Task: estimate the HSE06 result for monoclinic Na$_2$Ti$_3$O$_7$ in P2$_1$/m, no. 11.
Answer: highest phonon at Γ with LO-TO splitting 979 cm⁻¹

Task: estimate the r2SCAN result for BiAsO4 in P21/c.
Answer: isochoric specific heat at 298 K 0.326 J/(g K)

Q: What does r2SCAN give for tetragonal TiTe in I4$_1$md, no. 109?
A: The colour CIELAB (L*) is 72, the colour CIELAB (a*) is -2, the colour CIELAB (b*) is -5 and the colour CIELAB (C*) is 5.

Q: What does r2SCAN give for monoclinic Pd$_4$AuSb in C2/m, no. 12?
A: The interband ε2 (0.5 eV) is 72, the interband ε2 (0.75 eV) is 60, the interband ε2 (1 eV) is 41, the interband ε2 (1.25 eV) is 33, the interband ε2 (1.5 eV) is 24 and the interband ε2 (2 eV) is 16.

Task: estimate the r2SCAN result for cubic ScRuIrSn in F$\bar{4}$3m, no. 216.
Answer: states at Fermi level with spin-orbit coupling 0.10 per eV per atom

Task: estimate the r2SCAN result for orthorhombic AgBiZnO$_4$ in Imma, no. 74.
Answer: vibrational free energy (50 K) 50 meV/atom, vibrational free energy (100 K) 46 meV/atom, vibrational free energy (200 K) 32 meV/atom, vibrational free energy (298 K) 8 meV/atom, vibrational free energy (600 K) -102 meV/atom and vibrational free energy (1000 K) -306 meV/atom

Q: What does r2SCAN give for rhombohedral Cu$_3$NbSeS$_3$ in R3m, no. 160?
A: The highest polar longitudinal frequency is 437 cm-1.

Task: estimate the r2SCAN result for NaMo3Se3 in P63/m.
Answer: electronic permittivity by r2SCAN 44.49

Q: What does r2SCAN give for rhombohedral FePd$_3$ in R$\bar{3}$m, no. 166?
A: The volume is 14.4 Å³/atom.

Q: What does r2SCAN+rVV10 give for a neutral vacant In site (VIn) in tetragonal InGaAs$_2$ in I$\bar{4}$2d, no. 122 (at the In-rich extreme)?
A: The unrelaxed formation energy is 4.27 eV.

Task: estimate the r2SCAN, against HSE06's band edges result for interstitial S in Ca3MoO6 in R-3.
Answer: defect's donor level, below the conduction-band bottom 1.34 eV and defect's deepest level, from the nearer band edge 1.62 eV

Task: estimate the r2SCAN+rVV10 result for monoclinic BiSc$_2$Se$_5$ in C2/m, no. 12.
Answer: volume 27.5 Å³/atom

Q: What does r2SCAN give for orthorhombic Y$_3$SnN in Cmcm, no. 63?
A: The field gradient Vzz (Sn) is 19.2 ×10²¹ V/m².

Q: What does r2SCAN give for Ni2RuPt in P4/mmm?
A: The states at the Fermi level per eV per atom of its element (Ni 3d) is 0.71, the states at the Fermi level per eV per atom of its element (Ru 4d) is 1.04 and the states at the Fermi level per eV per atom of its element (Pt 5d) is 0.41.

Task: estimate the PBEsol result for hexagonal BaRh$_2$Sn (10$\bar{1}$0) in P6$_3$/mmc, no. 194 (7.9 Å thick).
Answer: work function 3.24 eV

Q: What does r2SCAN give for tetragonal Sr$_2$MgZn$_4$Sn$_3$ in P$\bar{4}$m2, no. 115?
A: The unscreened plasma energy of free electrons is 3.73 eV, the least unscreened plasma energy over polarisations is 1.72 eV, the lowest plasmon is 12.07 eV, the sunlight absorbed by an opaque piece is 45 %, the daylight through a 10 nm film is 18 % and the width of hyperbolic range is 0.44 eV.

Task: estimate the r2SCAN result for rhombohedral Mg$_2$Ni$_3$Ir in R$\bar{3}$m, no. 166.
Answer: volume 13.6 Å³/atom

Task: estimate the r2SCAN result for monoclinic Fe$_2$Pd$_4$Pt$_3$ in C2/m, no. 12.
Answer: field gradient Vzz (Fe) -0.59 ×10²¹ V/m²

Task: estimate the r2SCAN result for orthorhombic Ba$_2$UO$_3$N in Immm, no. 71.
Answer: largest atomic moment 0.93 μB, magnetisation 0.00 T and lead of parallel spins over the best other order -19 meV per magnetic atom

Q: What does PET-OMAD-S (machine-learned potential) give for monoclinic NbW$_4$ (100) in C2/m, no. 12 (6.5 Å thick)?
A: The surface energy is 3.63 J/m2.

Task: estimate the r2SCAN result for the (100) surface of perovskite LuGaO3 in Pnma.
Answer: surface energy 1.61 J/m2

Q: What does HSE06+SOC give for holes in α-TeO2 in P41212?
A: The Seebeck coefficient at 300 K (doping 1e+18 per cm³) is 716 μV/K, the Seebeck coefficient at 300 K (doping 1e+19 per cm³) is 518 μV/K, the Seebeck coefficient at 300 K (doping 1e+20 per cm³) is 321 μV/K and the Seebeck coefficient at 300 K (doping 1e+21 per cm³) is 136 μV/K.

Q: What does r2SCAN give for monoclinic AgIn(SO$_4$)$_2$ in C2/m, no. 12?
A: The hydrostatic bulk modulus is 30.8 GPa.

Q: What does HSE06 give for triclinic Bi$_2$S$_6$O$_{21}$ in P$\bar{1}$, no. 2?
A: The electronic permittivity is 2.86, the refractive index is 1.69, the birefringence is 0.060, the reflectance below the gap is 0.066 and the electronic polarisability is 35.8 Å³ per formula unit.

Task: estimate the r2SCAN+rVV10 result for orthorhombic BaGa$_2$Te$_2$Se$_2$ in Cccm, no. 66.
Answer: calculated least direct gap 1.40 eV and calculated band gap with spin-orbit coupling 1.20 eV

Q: What does r2SCAN give for trigonal BaCaPd$_2$As$_2$ in P$\bar{3}$m1, no. 164?
A: The mean Bader basin volume (Ba) is 26.7 Å³, the mean Bader basin volume (Ca) is 13.9 Å³, the mean Bader basin volume (Pd) is 24.0 Å³ and the mean Bader basin volume (As) is 26.7 Å³.

Task: estimate the HSE06 result for the Ga-N pair (GaAl–NO) in α-Al$_2$O$_3$ (remark: some electrons of Ga_Al(-2) may be the host's own).
Answer: binding energy (positive if they attract) (Fermi level at the conduction band's bottom) -0.89 eV

As measured, BN (P63/mmc) has a highest zone-centre phonon of 1365 cm⁻¹ (hexagonal layered (h-BN), powder, Raman spectroscopy).
Task: estimate the r2SCAN+rVV10 result for h-BN (remark: without LO-TO splitting).
Answer: highest zone-center phonon frequency 1376 cm-1

Q: What does r2SCAN give for Ti3ZnB4 in Pmmm?
A: The mean interband ε2 from 800 to 2500 nm is 34.

Task: estimate the MS-B86bl result for trigonal VSn$_2$S$_2$Se$_4$ in P3m1, no. 156 (in the TaSn$_2$S$_2$Se$_4$ lattice).
Answer: density of states within about 0.2 eV of the Fermi level 0.308 states/eV per atom, spin polarisation near the Fermi level 68.99 % and largest spin moment on one atom 1.597 μB

Q: What does r2SCAN give for tetragonal Ba$_2$Au$_3$Zn$_4$Ga in P$\bar{4}$m2, no. 115?
A: The unscreened plasma energy of free electrons is 4.11 eV, the least unscreened plasma energy over polarisations is 2.95 eV, the lowest plasmon is 9.44 eV, the plasmonic quality −ε1/ε2 at 633 nm is 0.65, the sunlight absorbed by an opaque piece is 32 % and the daylight through a 10 nm film is 26 %.

Task: estimate the r2SCAN result for monoclinic Y$_2$Pt$_6$Sn in C2/m, no. 12.
Answer: states at the Fermi level 0.40 per eV per atom